DFT results

TiP2O6F2 (space group P-3m1) was studied in r²SCAN+rVV10, where its slope of Eg versus pressure equals 22.1 meV/GPa, its computed dE_g/d ln V equals -0.51 eV, its computed volume deformation potential of the minimum direct band gap equals -0.51 eV and its bulk modulus B equals 23.2 GPa.
BaFe₂(P₂O₇)₂ (space group P1̄) was studied in r²SCAN+U, where its slope of Eg versus pressure equals 39.1 meV/GPa, its computed dE_g/d ln V equals -2.13 eV, its computed volume deformation potential of the minimum direct band gap equals -2.11 eV, its log-log slope of magnetic moment versus volume equals 0.00 and its bulk modulus B equals 54.6 GPa.
TlVO₂(SO₄)·3H₂O (space group P2₁) was studied in r2SCAN, where its slope of Eg versus pressure equals -114 meV/GPa, its computed dE_g/d ln V equals 3.72 eV, its computed volume deformation potential of the minimum direct band gap equals 3.89 eV and its bulk modulus B equals 32.7 GPa.
As₂S₃ (space group Pnma) was studied in r²SCAN+rVV10, where its slope of Eg versus pressure equals -11.8 meV/GPa, its computed dE_g/d ln V equals 0.26 eV, its computed volume deformation potential of the minimum direct band gap equals 0.38 eV and its bulk modulus B equals 22.4 GPa. Measurements on As2S3 (amorphous) find a pressure slope of the gap of -100 meV/GPa (optical absorption edge, melt-quenched glass) and a bulk modulus of 13 GPa (adiabatic).
Sr₃Co(CN)₃ (space group P6₃/m) was studied in r2SCAN, where its slope of Eg versus pressure equals 6.2 meV/GPa, its computed dE_g/d ln V equals -0.41 eV, its computed volume deformation potential of the minimum direct band gap equals -2.75 eV and its bulk modulus B equals 66.2 GPa.
full-Heusler Ba₂HgSn was studied in r2SCAN, where its slope of Eg versus pressure equals -38.6 meV/GPa, its computed dE_g/d ln V equals 1.08 eV, its computed volume deformation potential of the minimum direct band gap equals 1.63 eV and its bulk modulus B equals 27.9 GPa.
Within r2SCAN, BaAg2IrF8 (space group P2/m) is found to have a slope of Eg versus pressure of -57.4 meV/GPa, a computed dE_g/d ln V of 2.20 eV, a computed volume deformation potential of the minimum direct band gap of 2.21 eV, a log-log slope of magnetic moment versus volume of 0.46 and a bulk modulus B of 38.3 GPa.
RuP3O9 (space group P-1) was studied in r2SCAN, where its slope of Eg versus pressure equals 25.3 meV/GPa, its computed dE_g/d ln V equals -0.58 eV, its computed volume deformation potential of the minimum direct band gap equals -0.38 eV, its log-log slope of magnetic moment versus volume equals 0.02 and its bulk modulus B equals 23.0 GPa.
MgNi₂TeO₆ (space group P2₁/c) was studied in r²SCAN+U, where its slope of Eg versus pressure equals 38.4 meV/GPa, its computed dE_g/d ln V equals -5.37 eV, its computed volume deformation potential of the minimum direct band gap equals -5.24 eV, its log-log slope of magnetic moment versus volume equals 0.03 and its bulk modulus B equals 140 GPa.
C12H14CoN4O5Se2 (space group P-1) was studied in r²SCAN+rVV10, where its slope of Eg versus pressure equals -22.6 meV/GPa, its computed dE_g/d ln V equals 0.35 eV, its computed volume deformation potential of the minimum direct band gap equals 0.26 eV, its log-log slope of magnetic moment versus volume equals -0.03 and its bulk modulus B equals 15.4 GPa.
Within r²SCAN+rVV10, Bi₂AlSe₂BrCl₄ (space group P1̄) is found to have a slope of Eg versus pressure of 27.2 meV/GPa, a computed dE_g/d ln V of -0.63 eV, a computed volume deformation potential of the minimum direct band gap of -0.74 eV and a bulk modulus B of 23.0 GPa.
Within r2SCAN, PbTeF₆ (space group P2₁/c) is found to have a slope of Eg versus pressure of -8.0 meV/GPa, a computed dE_g/d ln V of 0.19 eV, a computed volume deformation potential of the minimum direct band gap of 0.03 eV and a bulk modulus B of 23.8 GPa.
Within r²SCAN+U, FeSnWO₆ (space group C2/c) is found to have a slope of Eg versus pressure of -3.3 meV/GPa, a computed dE_g/d ln V of 0.63 eV, a computed volume deformation potential of the minimum direct band gap of 0.22 eV, a log-log slope of magnetic moment versus volume of -0.29 and a bulk modulus B of 193 GPa.
Within r2SCAN, Sr₂AlTaO₆ (space group P4/mmm) is found to have a slope of Eg versus pressure of -9.3 meV/GPa, a computed dE_g/d ln V of 1.72 eV, a computed volume deformation potential of the minimum direct band gap of 1.80 eV and a bulk modulus B of 185 GPa.
RbSn₂Cl₅ (space group I4/mcm) was studied in r²SCAN+rVV10, where its slope of Eg versus pressure equals -87.7 meV/GPa, its computed dE_g/d ln V equals 1.46 eV, its computed volume deformation potential of the minimum direct band gap equals 0.94 eV and its bulk modulus B equals 16.6 GPa.
Within r²SCAN+rVV10, InBr₃ (space group C2/m) is found to have a slope of Eg versus pressure of -47.7 meV/GPa, a computed dE_g/d ln V of 0.73 eV, a computed volume deformation potential of the minimum direct band gap of 1.15 eV and a bulk modulus B of 15.2 GPa.
YMgCrS₄ (space group Imma) was studied in r2SCAN, where its slope of Eg versus pressure equals 2.8 meV/GPa, its computed dE_g/d ln V equals -0.20 eV, its computed volume deformation potential of the minimum direct band gap equals -0.86 eV, its log-log slope of magnetic moment versus volume equals 0.35 and its bulk modulus B equals 71.7 GPa.
Within r²SCAN+rVV10, Mg₄MnSe₅ (space group Cm) is found to have a slope of Eg versus pressure of 64.5 meV/GPa, a computed dE_g/d ln V of -3.34 eV, a computed volume deformation potential of the minimum direct band gap of -3.47 eV, a log-log slope of magnetic moment versus volume of 0.09 and a bulk modulus B of 51.7 GPa.
Within r2SCAN, YBiV₂O₈ (space group I4̄m2) is found to have a slope of Eg versus pressure of -28.1 meV/GPa, a computed dE_g/d ln V of 3.62 eV, a computed volume deformation potential of the minimum direct band gap of 2.28 eV and a bulk modulus B of 129 GPa.
Within r²SCAN+U, FeNbMoO₆ (space group P4₂nm) is found to have a slope of Eg versus pressure of -17.6 meV/GPa, a computed dE_g/d ln V of 3.48 eV, a computed volume deformation potential of the minimum direct band gap of 3.46 eV, a log-log slope of magnetic moment versus volume of 0.22 and a bulk modulus B of 198 GPa.
Within r²SCAN+rVV10, ZrTeS₂ (space group P2₁/m) is found to have a slope of Eg versus pressure of -138 meV/GPa, a computed dE_g/d ln V of 4.82 eV, a computed volume deformation potential of the minimum direct band gap of 2.85 eV and a bulk modulus B of 35.0 GPa.
CaNiSi2O6 (space group C2/c) was studied in r²SCAN+U, where its slope of Eg versus pressure equals 24.5 meV/GPa, its computed dE_g/d ln V equals -2.96 eV, its log-log slope of magnetic moment versus volume equals 0.00 and its bulk modulus B equals 121 GPa. Experiment gives it a bulk modulus of 124 GPa (single crystal, single-crystal X-ray P-V data to 7.76 GPa).
Within r2SCAN, K₂Ti(IO₃)₆ (space group R3̄) is found to have a slope of Eg versus pressure of -27.9 meV/GPa, a computed dE_g/d ln V of 0.78 eV, a computed volume deformation potential of the minimum direct band gap of 0.42 eV and a bulk modulus B of 28.1 GPa.
Within r2SCAN, Y₃Si₅ON₉ (space group Pbcm) is found to have a slope of Eg versus pressure of 3.3 meV/GPa, a computed dE_g/d ln V of -0.61 eV, a computed volume deformation potential of the minimum direct band gap of -1.77 eV and a bulk modulus B of 184 GPa.